| Compound | Symmetry | Method | Result | lab value |
|---|---|---|---|---|
| ZrC | P6/mmm | DFT-LDA | volume per atom 13 Å^3/atom | ZrC (Fm-3m): volume = 12.98 Å³/atom (298 K, diffraction) |
| Ru2Lu5O12 | C2/m | r²SCAN | root-mean-square displacement of oxygen atoms along a at 298 K 0.076 Å; b-axis RMS displacement of O at 298 K 0.071 Å; √⟨u_c²⟩ of O at 298 K 0.075 Å | - |